DFT results

When Nb8AsP7 in #35 (pressurized to 12 GPa) is calculated with r²SCAN, the min. optical phonon freq. at Γ (imag. as negative) is 95.45 cm⁻¹.
When PbNpBr6 in C2/m is calculated with r²SCAN+rVV10, the V/N is 35.5 Å3/atom.
We ran r²SCAN+rVV10 with HSE06 band edges on a Cl-on-S substitution in r-boron monosulfide in #166 and found that its number of unpaired electrons (q = +1) is 0.00, its number of unpaired electrons (q = 0) is 1 and its number of unpaired electrons (q = -1) is 0.00.
When MgTi2O4 in #4 is calculated with r²SCAN+U, the conduction-band effective mass is 3.70 m₀.
We ran PBE+U on CeVO4 in I41/amd and found that its theoretical E_gap is 0.00 eV. As measured, CeVO4 (I41/amd) has a band gap of 1.8 eV (powder, diffuse reflectance).
We ran r²SCAN on ZrTiCu in #74 and found that its formation energy from the elements is -0.02 eV atom⁻¹.
When Ag2MgNpS4 in #10 is calculated with r²SCAN shifted to the HSE06 gap, the theoretical onset energy in excess of the band gap E_g is 0.19 eV, the E_onset (direct absorption, α = 10/μm) is 2.39 eV, the absorption coefficient at 589 nm from direct transitions is 2.7 per μm and the η_max of an ideal 0.5 μm thick solar cell (direct transitions only) is 20.5 %.
We ran PBEsol+DMFT on PdNO2Br6 in Cmmm (at 1.5 GPa) and found that its largest persistent d-electron local moment in the paramagnet is 0.023 Bohr magnetons, its highest instantaneous on-site magnetic moment of the d electrons is 0.984 Bohr magnetons and its mass enhancement m*/m is 1.002.
We ran r²SCAN+U on silver manganese phosphate in #2 and found that its ΔE_hull is 0.0 meV per atom and its crystallographic density D_x is 4.97 g/cc.
When Ca6Ag5Bi in #71 is calculated with r²SCAN, the bulk modulus is 40 GPa.
When BaRh5P3 in #129 is calculated with r²SCAN, the formation energy from the elements is -0.91 eV atom⁻¹.
We ran r²SCAN+U on Li4NiGeO6 in #5 and found that its conduction-band density-of-states effective mass is 4.4 m₀, its conduction-band effective DOS at 300 K is 2.3e+20 cm^-3, its CB1–CB2 separation is 0.19 eV, its hole effective mass m_h* is 2.5 m₀, its DOS effective mass m*_DOS (holes) is 3.6 m₀ and its valence band effective density of states N_v at 300 K is 1.7e+20 cm^-3.
When CsBi3Se5 in #62 is calculated with r²SCAN+rVV10, the occupied Se 4p band centre relative to the VBM is -1.85 eV.
When a (11-20) slab of MgTi3Co4 in #166 is calculated with r²SCAN (remark: on (11−20), N next to Co and Ti, H to Co), the activation barrier E_a for NH3(ads) dissociation calculated with the r2SCAN functional is 0.72 eV and the TS energy for NH3 bond scission calculated with the r2SCAN meta-GGA is -0.352 eV.
When Cu6TiTaS8 in #115 is calculated with r²SCAN, the optical reflectivity R at 450 nm is 31 %, the optical reflectivity R at 550 nm is 22 %, the optical reflectivity R at 633 nm is 21 % and the optical reflectivity R at 650 nm is 21 %.
When interstitial Bi in thallium bismuth sulfide in #166 (under the most favorable growth conditions for the defect) is calculated with r²SCAN+rVV10 with HSE06 band edges (remark: further charges may be stable), the ΔE_f(q = +2) with the Fermi energy at the VBM is 1.27 eV and the ΔE_f(q = +1) with the Fermi energy at the VBM is 1.32 eV.
We ran HSE on Fe2Pd in #164 (lattice fixed to that of Fe2Ni) and found that its theoretical E_gap is 0.00 eV.
We ran r²SCAN on Ca3VN3 in Cmcm (at 600 K) and found that its percentage ratio of third-order to harmonic forces under classical thermal sampling is 21, its percent 4-phonon contribution to τ⁻¹ of heat-carrying phonons is 17 and its percentage of κ_lat carried by phonon coherences is 14.
When MnPd5As in P4/mmm (spins up-up-down) is calculated with WC (remark: doubtful), the ΔE vs. the calculation with initially parallel spins is 78.55 meV per Mn atom.
We ran r²SCAN on CdGeAsP in Cc and found that its k²_max (thickness-shear mode) is 0.2 %, its largest effective e_31 of a substrate-clamped film is 0.17 C m⁻² and its maximum thin-film energy harvesting figure of merit is 0.2 GPa.
When CsNa(BH4)2 in #166 is calculated with r²SCAN, the magnitude of the Na quadrupole coupling constant is 0.136 MHz, the highest-frequency Na NQR line is 0.068 MHz, the principal component of the electric field gradient at the boron site is -0.38 ×10²¹ V/m², the quadrupole asymmetry parameter for boron is 0.00, the magnitude of the B quadrupole coupling constant is 0.375 MHz and the highest-frequency B NQR line is 0.187 MHz.
We ran r²SCAN on ThZn11 in #141 and found that its V/N is 15.6 Å3/atom.
We ran HSE on a Cd-on-Se antisite defect in CdBeSe2 in #33 (at (0.05, 0.6, 0.66), Wyckoff 4a) and found that its double donor level (+2/+1) above E_v is 1.69 eV, its double donor level (+2/+1) below E_c is 1.13 eV, its donor level (+1/0) above E_v is 1.97 eV, its donor level (+1/0) below E_c is 0.84 eV, its acceptor level (0/-1) above E_v is 2.58 eV and its acceptor level (0/-1) below E_c is 0.24 eV.
We ran r²SCAN on LaNiAgSn2 in P4/nmm and found that its principal component of the electric field gradient at the lanthanum site is 4.86 ×10²¹ V/m², its quadrupole asymmetry parameter for lanthanum is 0.00, its magnitude of the La quadrupole coupling constant is 24.2 MHz, its highest-frequency La NQR line is 5.19 MHz, its principal component of the electric field gradient at the nickel site is -1.42 ×10²¹ V/m² and its quadrupole asymmetry parameter for nickel is 0.00.
When zinc nitrate in #205 is calculated with r²SCAN, the average QTAIM atomic volume of Zn is 9.4 Å3, the average QTAIM atomic volume of N is 5.7 Å3 and the average QTAIM atomic volume of O is 13.4 Å3.
When calcium bismuth tantalate in #12 is calculated with r²SCAN+rVV10, the formation energy from the elements is -2.62 eV atom⁻¹.
We ran Boltzmann equation in the hybrid HSE06 on Ga4Al2O9 in C2/m (temperature: 300) and found that its directionally averaged HSE06 κ_L at 300 K is 15.04 W/m-K, its LTC in the most thermally resistive direction at 300 K from the phonon Boltzmann equation at the HSE06 level is 13.19 W/m-K, its κ_ph anisotropy ratio (max/min, 300 K, HSE06-BTE) is 1.26, its mean relative phonon linewidth at 300 K (BTE, HSE06) is 1.13 % and its relative weight of the Wigner coherence term in κ_lat at 300 K (BTE with the HSE06 hybrid functional) is 3.77 %.
When Zr3Ni4Ge4 in #71 is calculated with r²SCAN, the elastic modulus c11 is 292 GPa, the elastic modulus c12 is 118 GPa, the elastic modulus c13 is 97.7 GPa, the elastic modulus c22 is 269 GPa, the elastic modulus c23 is 95.7 GPa and the elastic modulus c33 is 318 GPa.
We ran r²SCAN+rVV10 on SrCoGe in #129 and found that its magnetization M is 0.00 μB/atom.
When a (01-111) slab of strontium subnitride in #166 (Sr-terminated, with Sr, N and Sr beneath) is calculated with r²SCAN+rVV10, the surface energy is 0.65 J/m².
We ran r²SCAN with spin–orbit coupling on conduction-band electrons in Sr3Ga4O9 in #2 and found that its S at carrier concentration 1e+18 cm⁻³ and T = 900 K is -515 μV K⁻¹, its S at carrier concentration 1e+19 cm⁻³ and T = 900 K is -319 μV K⁻¹ and its S at carrier concentration 1e+20 cm⁻³ and T = 900 K is -141 μV K⁻¹.
When LiGa2Al4SnAs7 in #160 is calculated with HSE, the theoretical E_gap is 1.59 eV.